V2AlB6 [P6/mmm]
functional: r²SCAN
C_abs/V of a small sphere in water (400–700 nm): 15 μm²/μm³
C_abs/V of a small sphere in water (700–1350 nm): 4.0 μm²/μm³

ZrCu4Ag [No. 216], (110) slab, top layer half a plane of Cu, then ZrCu2Ag
functional: r²SCAN
specific surface energy: 1.90 J m-2

Cs3PdBr5 [No. 127], (210) slab
functional: r²SCAN+rVV10
specific surface energy: 0.24 J m-2

MoAl5 [No. 182]
functional: r²SCAN
lightness in the CIE L*a*b* color space: 80
CIELAB a* (+ red, − green): -1
colour coordinate b*: 1
CIELAB chroma C*: 1

La2Ti4O11 [No. 15]
functional: r²SCAN
Fröhlich coupling constant α for electrons: 6.85
effective longitudinal optical phonon frequency: 73 meV

BaCuSn2Se4 [No. 63]
functional: r²SCAN+rVV10
unscreened intraband plasma energy: 2.27 eV
smallest eigenvalue of the unscreened plasma frequency tensor: 1.91 eV
ħω of the lowest plasmon: 13.59 eV
absorptance averaged over the solar spectrum in the opaque limit: 65 %
daylight transmission at 10 nm thickness: 42 %
hyperbolic window width: 0.00 eV

Ag8GeS6 [Pna21], Fe on Ge's site
functional: DD-RSH-CAM
charge-state transition level (-/0) referenced to the VBM: 0.26 eV
charge-state transition level (-/0) under the CBM: 1.51 eV

MgSc2N [No. 194]
functional: HSE06
remark: doubtful: it includes the strain energy of another functional's geometry
heat of formation: -1.04 eV atom⁻¹

Cd2GeTe4 [No. 82]
functional: r²SCAN+rVV10
incompressibility: 32 GPa

Th4OsRhTe2 [No. 10], Os-189 Mossbauer data
functional: r²SCAN+rVV10
Os Mössbauer isomer shift with respect to the ¹⁸⁹Ir source: -3.41 mm/s

Cu6Sn5 [C2/c]
functional: HSE06
C33: 137 GPa
C44: 36.9 GPa
C66: 42.1 GPa

Rb3NaCe3Se8 [R-3m]
functional: r²SCAN+rVV10
formation energy relative to the convex hull: 73 meV atom⁻¹
atomization energy per atom: 4.24 eV atom⁻¹
crystallographic density Dx: 4.49 g/cm³

CrBON [No. 26]
functional: r²SCAN
mean onsite force constant of the chromium atoms: 262 N/m
mean onsite force constant of the boron atoms: 366 N/m
mean onsite force constant of the oxygen atoms: 257 N/m
mean onsite force constant of the nitrogen atoms: 446 N/m

Au8In3Sn [No. 8]
functional: r²SCAN
V/N: 21.6 A^3/atom

orthorhombic iron disilicide, (100)-plane biaxial strain: -3%
functional: HSE06
remark: doubtful
mh* (harmonic average over directions): 0.723 m₀
observed: unstrained FeSi2 (Cmce): hole mass 0.9 m_e (multi-band fit to Udono's measured conductivity)

C10H10O2S2 [No. 15]
functional: r²SCAN+rVV10
average Bader volume per C atom: 10.4 Å^3
average Bader volume per H atom: 6.1 Å^3
average Bader volume per O atom: 13.7 Å^3
average Bader volume per S atom: 25.0 Å^3